hybrid DFT (HSE06) gives Na2AgCu3O6 (space group C2/m) a theoretical minimum direct energy gap of 1.50 eV.

hybrid DFT (HSE06) gives TlLuO2 (space group R-3m) a theoretical minimum direct energy gap of 2.19 eV.

DFT (r2SCAN) gives the magnesium manganese beryllium arsenide MgMn4BeAs4 (space group P222) a theoretical minimum direct energy gap of 0.75 eV.

hybrid DFT (HSE06) predicts that post-perovskite MgGeO3 (space group Cmcm) has a theoretical minimum direct energy gap of 4.75 eV. When MgGeO3 (Pbca) is measured, the optical gap is 5.68 eV (polycrystal, 295 K, diffuse reflectance).

HSE06+D3 gives C3H3S2I (space group P-1) a theoretical minimum direct energy gap of 2.20 eV and a crystal density of 2.55 g/cm³.

hybrid DFT (HSE06) gives the rubidium potassium indium fluoride Rb2KInF6 (space group R3) a theoretical minimum direct energy gap of 7.66 eV.

hybrid DFT (HSE06) gives SeBr2Cl2 (space group I-42m) a theoretical minimum direct energy gap of 3.37 eV.

r2SCAN+D4 gives WO3 (space group R3) a theoretical minimum direct energy gap of 2.63 eV. Experiment gives WO3 (P21/c) a smallest direct gap of 3.5 eV (direct optical gap, photoelectrochemical).

DFT (r2SCAN) gives Ba4Rb2Si2O9 (space group C2/m) a theoretical minimum direct energy gap of 3.48 eV.

DFT (PBE) predicts that BeKPO4 (space group P63) has a theoretical minimum direct energy gap of 5.55 eV.

hybrid DFT (HSE06) predicts that WKB3O8 (space group P1) has a theoretical minimum direct energy gap of 4.90 eV.

hybrid DFT (HSE06) predicts that BaMnFe3O7 (space group Cc) has a theoretical minimum direct energy gap of 2.97 eV and a crystal density of 4.94 g/cm³.

hybrid DFT (HSE06) gives LiBaBi (space group P63/mmc) a theoretical minimum direct energy gap of 1.15 eV.

hybrid DFT (HSE06) predicts that the cesium tantalum sulfide Cs3TaS4 (space group I-43m) has a theoretical minimum direct energy gap of 3.68 eV, a crystal density of 3.83 g/cm³ and a ΔE vs. competing phases of 59 meV atom⁻¹.

hybrid DFT (HSE06) predicts that BaSO4 (space group I41/amd) has a theoretical minimum direct energy gap of 7.70 eV, a crystal density of 4.44 g/cm³ and a ΔE vs. competing phases of 40 meV atom⁻¹. In the lab, BaSO4 (barite, Pnma) shows a density of 4.5 g/cm³ (pure).

DFT (r2SCAN) gives the strontium iron osmium oxide Sr2FeOsO6 (space group P21/c) a theoretical minimum direct energy gap of 0.82 eV.